DFT results

Q: What does PET-OMat-S (machine-learned potential) give for Ta2In (I4/mmm)?
A: The lowest optical-branch frequency at the BZ center (negative for an imaginary mode) is 140.7 cm^-1.

Task: estimate the r2SCAN+rVV10 result for alpha-ZnC2O4·2H2O.
Answer: zinc electric field gradient (Vzz) 3.45 ×10²¹ V/m², asymmetry parameter η of the Zn EFG tensor 0.64, unsigned quadrupole coupling constant (QCC) of Zn 10.2 MHz, frequency of the uppermost Zn NQR line 2.86 MHz, carbon electric field gradient (Vzz) 3.61 ×10²¹ V/m² and asymmetry parameter η of the C EFG tensor 0.29

Q: What does r2SCAN give for In3GaP4 (P-4m2) (remark: without LO-TO splitting)?
A: The top zone-centre optical mode is 349 cm^-1.

Task: estimate the r2SCAN+U result for CrSc2MnO6 (#14) (temperature: 600 K).
Answer: frequency at which the normalised accumulated lattice thermal conductivity reaches 50% 88 cm^-1 and frequency at which the normalised accumulated lattice thermal conductivity reaches 90% 339 cm^-1

Task: estimate the r2SCAN result for Zn12Dy (#139).
Answer: relative increase in electrical resistivity with temperature at 300 K 0.35 % per K, electrical resistivity at 77 K 1.9 μΩ cm, 8 nm wire resistivity at 300 K along the best of three axes 15 μΩ cm, current-weighted carrier mean free path ℓ (300 K) 17 nm, Drude relaxation time at 300 K 14 fs and carrier thermal conductivity at 300 K according to the Wiedemann–Franz law 73 W/(m·K)

Q: What does r2SCAN+rVV10 with HSE06 band edges give for MoSe2(0001) (P6_3/mmc)/SrGd2O4(100) (Pnma) (remark: 4f levels left out)?
A: The valence band offset of the film with respect to the substrate is -0.0926 eV and the conduction band offset of the film with respect to the substrate is -3.78 eV.

Task: estimate the r2SCAN+rVV10 result for C24H40O6 (#2).
Answer: mean atoms-in-molecules (AIM) charge on C 0.22 e, mean atoms-in-molecules (AIM) charge on H 0.05 e and mean atoms-in-molecules (AIM) charge on O -1.19 e

Task: estimate the LDA result for L21 AlCu2Ti (under biaxial strain of -1.6% in the (001) plane).
Answer: mean atomic volume 12.7 Å3/atom
Experiment gives unstrained AlCu2Ti (Fm-3m) a volume of 13.66 Å³/atom (diffraction).

Q: What does r2SCAN give for Al3Cu2FeZrSc2 (#38)?
A: The log-log slope of magnetic moment versus volume is 1.58 and the bulk modulus −V(∂P/∂V) is 107 GPa.

Task: estimate the r2SCAN result for melt-quenched amorphous Fe–Co–P (80 at.% Fe, 9 at.% Co and 11 at.% P) (remark: a learned potential made the glass; this method failed its lab check).
Answer: vibrational contribution to the thermal conductivity at 300 K 0.90 W/(m·K)

Q: What does r2SCAN with HSE06 band edges give for Fe on C's site in 4H-SiC (P63mc) (site 2a at 0 0 0.19, in the growth that favours it most)?
A: The defect formation energy E^f for a mid-gap Fermi level is 5.47 eV.

Q: What does r2SCAN+rVV10 give for In3Na7Se8 (#2)?
A: The shear modulus is 12.7 GPa, the Young's modulus is 32.7 GPa, the Poisson ratio is 0.29, the theoretical density is 4.07 g cm⁻³, the bulk modulus −V(∂P/∂V) is 24.6 GPa and the Ranganathan–Ostoja-Starzewski anisotropy index is 0.91.

Task: estimate the HSE06 result for Mo8NbTa (#65).
Answer: computed band-gap energy 0.00 eV

Q: What does r2SCAN give for Cr3Ge (#223)?
A: The Fermi-level DOS projected onto Cr 3d orbitals (per eV per Cr atom) is 0.71, the Fermi-level DOS projected onto Ge 4s orbitals (per eV per Ge atom) is 0.026 and the Fermi-level DOS projected onto Ge 4p orbitals (per eV per Ge atom) is 0.13.

Q: What does r2SCAN with HSE06 band edges give for V vacancy in β-AgVO3 (Cm) (site 2a at 0.87 0 0.3) (remark: further charges may be stable)?
A: The number of singly occupied orbitals in the -1 charge state is 2, the number of singly occupied orbitals in the -2 charge state is 1, the number of singly occupied orbitals in the -4 charge state is 1 and the number of singly occupied orbitals in the -5 charge state is 0.00.

Task: estimate the HSE06 result for MnAg2NaCl6 (#1).
Answer: maximum magnitude of the atomic-sphere moment μ(Mn) 4.47 Bohr magnetons, maximum magnitude of the atomic-sphere moment μ(Ag) 0.34 Bohr magnetons and maximum magnitude of the atomic-sphere moment μ(Cl) 0.10 Bohr magnetons

Task: estimate the r2SCAN+U result for RbMnW2O8 (C2/m).
Answer: electron DOS effective mass 21 mₑ, 300 K effective density of conduction-band states NC 2.3e+21 cm^-3, energy separation to the next conduction band of the same spin 1.66 eV, effective mass of holes 7.1 mₑ, hole DOS mass mdh 10 mₑ and valence band effective density of states Nv at 300 K 8.1e+20 cm^-3

Task: estimate the r2SCAN result for AuAgBa2 (#11).
Answer: interband ε2 at 3 eV 4.9 and interband ε2 at 5 eV 4.1

Q: What does r2SCAN give for In6Ba4O13 (#45)?
A: The refractive index na (E ∥ a) is 2.064, the refractive index for light polarized along the b axis is 2.117 and the refractive index nc (E ∥ c) is 2.065.

Q: What does r2SCAN+rVV10 give for Ag3Na2RbSb2 (#166)?
A: The compression modulus is 28 GPa.

Task: estimate the r2SCAN with HSE06 band edges result for Mn vacancy in MnP4 (Cc) (site 4a at 0.22 0.23 0.22, in the growth that favours it most) (remark: further charges may be stable).
Answer: formation energy in the -1 charge state with the Fermi level at the valence band maximum 2.55 eV and formation energy in the -2 charge state with the Fermi level at the valence band maximum 3.70 eV

Q: What does r2SCAN give for IrMnSi (#62)?
A: The mean atomic volume is 14.2 Å3/atom.

Task: estimate the r2SCAN result for NiMgCa6 (#166).
Answer: formation energy per atom 0.05 eV/atom

Task: estimate the r2SCAN result for Al4Pd2LaSi (#129).
Answer: interband ε2 at 0.5 eV 79, interband ε2 at 0.75 eV 41, interband ε2 at 1 eV 27, interband ε2 at 1.25 eV 20, interband ε2 at 1.5 eV 12 and interband ε2 at 2 eV 13